cubic PtAlGe in F$\bar{4}$3m, #216 / DFT (PBEsol) / E$_{form}$: -0.66 eV per atom
hexagonal MgZn$_{2}$O$_{3}$ in P6$_{3}$mc, #186 / BLYP / computed bandgap: 1.54 eV; vs measured: MgZn2O3 (alloy, P63mc): band gap 3.99 eV (film, optical transmission)